Calculated properties

GGA-PBE gives a sheet of MoSSe (+3.6% uniaxial strain along a shortest lattice vector, other dimensions held) (remark: without LO-TO splitting) a highest zone-center phonon frequency of 421 cm-1.
GGA-PBEsol gives cadmium beryllium selenide (Cd2BeSe3) [I-4m2] (remark: without LO-TO splitting) a highest zone-center phonon frequency of 471 cm-1.
optB88-vdW gives antifluorite magnesium stannide (remark: without LO-TO splitting) a highest zone-center phonon frequency of 224 cm-1. Experimentally, Mg2Sn (Fm-3m) has a highest zone-centre phonon of 221 cm⁻¹ (antifluorite, ceramic, 300 K, Raman spectroscopy).
GGA-PBEsol gives antifluorite magnesium silicide (+1% equibiaxial strain in (110)) (remark: without LO-TO splitting) a highest zone-center phonon frequency of 281 cm-1. As measured, unstrained Mg2Si (Fm-3m) has a highest zone-centre phonon of 266.9 cm⁻¹ (300 K, infrared-active TO mode).
r²SCAN gives WV2 intermetallic [Fd-3m] (remark: without LO-TO splitting) a highest zone-center phonon frequency of 458 cm-1.
GGA-PBEsol predicts that CdAu5 intermetallic [F-43m] (remark: without LO-TO splitting) has a highest zone-center phonon frequency of 241 cm-1.
PET-OMat-S (machine-learned potential) predicts that BeHgS2 [R3m] (remark: without LO-TO splitting) has a highest zone-center phonon frequency of 581 cm-1.
GGA-PBE gives HgZnTe2 [P-4m2] (-3% biaxial strain in the (110) plane) (remark: without LO-TO splitting) a highest zone-center phonon frequency of 168 cm-1.
r²SCAN predicts that sodium antimony disulfide (NaSbS2) [R-3m] (remark: without LO-TO splitting) has a highest zone-center phonon frequency of 258 cm-1.
r²SCAN gives NbMo2 intermetallic [I4/mmm] (remark: without LO-TO splitting) a highest zone-center phonon frequency of 266 cm-1.
GGA-PBEsol gives L12 Pd3Ti (remark: without LO-TO splitting) a highest zone-center phonon frequency of 220 cm-1.
r²SCAN gives ZrHf2C2N [P-3m1] (remark: without LO-TO splitting) a highest zone-center phonon frequency of 646 cm-1.